L12 VPt3
functional: HISS
remark: doubtful
magnetization M: 0.3 μB/atom
lab value: saturation moment per atom = 0.025 μB (4.2 K, high-field magnetization to 150 kOe)